Simulation summary

When Hg2SiS4 in I-42m is calculated with vdW-DF2, the E_form is -0.65 eV atom⁻¹.

When LaSn3P4 in Pm-3m is calculated with SCAN (remark: doubtful), the D(E) averaged from about 0.4 eV below to about 0.4 eV above E_F is 0.330 states/eV per atom.

We ran DFT (r2SCAN) on TaRh2Pd in P4/mmm and found that its electric field gradient (EFG) V_zz at tantalum nuclei is -1.95 ×10²¹ V/m², its η_Q(Ta) is 0.00, its Ta NQCC (absolute value) is 149 MHz, its maximum tantalum nuclear quadrupole resonance (NQR) frequency is 32.0 MHz, its electric field gradient (EFG) V_zz at rhodium nuclei is -4.61 ×10²¹ V/m² and its η_Q(Rh) is 0.37.

When Hf2PtS4Se2 in P3m1 is calculated with r2SCAN+D3(BJ) (remark: doubtful), the lowest ω_opt(Γ) (< 0 if imaginary) is 20.35 1/cm.

When N2S3Cl in Pbca is calculated with r2SCAN+rVV10, the E_form is 0.24 eV atom⁻¹.

When BaLaMg2Sn2 in P-3m1 is calculated with DFT (r2SCAN), the 400–700 nm absorption cross section per volume of a sphere in water in the small-particle limit is 15 μm²/μm³ and the 700–1350 nm absorption cross section per volume of a sphere in water in the small-particle limit is 5.8 μm²/μm³.

When In2Sb2O5Cl2 in P-1 is calculated with r2SCAN+rVV10, the energy cost of exfoliation per unit area (ΔE_exf) is 17.1 meV Å⁻², the E_exf per atom is 39 meV/atom, the ionisation energy of the monolayer is 6.99 eV and the 1L electron affinity is 2.94 eV.

We ran r2SCAN+rVV10 on Ra2Cu2ThSe5 in C2/m and found that its volume is 27.4 Å³ per atom.

We ran DFT (r2SCAN) on Li15Pd4 in I-43d (remark: metallic, and in good metals electrons carry most of the heat) and found that its electron thermal conductivity k_e at room temperature (WF law) is 24 W/(m K), its B/G ratio is 2.22, its longitudinal acoustic velocity is 4.05 km s⁻¹, its S-wave velocity V_S is 2.15 km s⁻¹, its average sound velocity is 2.40 km s⁻¹, its θ_D is 286 K and its κ_L,min is 0.74 W/(m K).

When TiCoNi in P-3m1 is calculated with DFT (r2SCAN), the Ti 3d PDOS at E_F (states/eV/Ti atom) is 0.67, the Co 3d PDOS at E_F (states/eV/Co atom) is 0.34 and the Ni 3d PDOS at E_F (states/eV/Ni atom) is 0.58.

We ran r2SCAN+rVV10 on Rb2PtAs2 in Cmcm (for T = 300 K) and found that its size of cubic forces relative to harmonic forces in per cent for classical thermal motion is 23, its % of heat-carrying phonon scattering from 4ph processes is 16 and its percentage of lattice thermal conductivity from wave-like tunnelling is 15.

We ran r2SCAN with HSE06 band edges on magnesium incorporated on the scandium sublattice (Mg_{Sc}) in Sr2Sc2(B2O5)(BO3)2 in P-1 (remark: further charges may be stable) and found that its no-phonon line energy for electron trapping by the defect in charge state 0 is 4.75 eV, its reorganisation energy λ for electron capture by a centre of charge 0 is 1.26 eV, its mean phonon energy of the q → q − 1 electron-capture transition with q = 0 is 96 meV, its Huang–Rhys factor S (lower bound, electron capture, q = 0) is 13.1, its classical barrier for electron capture by multiphonon emission at a center of charge 0 is 2.41 eV and its PL peak position for radiative electron capture by the 0 charge state is 3.49 eV.

Experiment gives CuAsSe (Pbcn) a volume of 21.29 Å³/atom (diffraction). We ran DFT (r2SCAN) on CuAsSe in Pmn2_1 and found that its volume is 18.9 Å³ per atom.

We ran r2SCAN+rVV10 on CrFe4Co in F-43m and found that its D(E) averaged from about 0.2 eV below to about 0.2 eV above E_F is 0.929 states/eV per atom, its spin polarisation in the vicinity of the Fermi level is 82.72 % and its highest spin moment of any atom is 2.939 μ_B.

When Mo4Ru3Al in P4/mmm is calculated with PET-OMAD-S (machine-learned potential) (remark: without LO-TO splitting), the top zone-centre optical mode is 349 1/cm.

When NiCu2Au8 in C2/m is calculated with DFT (r2SCAN), the DOS(E_F) is 0.37 per eV per atom.